Computed values

- triclinic Hf3O8Sn [P1]: r²SCAN, quasi-harmonic to first order c-axis CTE at 300 K (r2SCAN) 10.5 ×10⁻⁶ K⁻¹; vs measured: Hf3O8Sn (alloy, Pbcn): linear thermal expansion coefficient = 4 10⁻⁶/K (303 to 1073 K, approximate mean over 30 to 800 degC)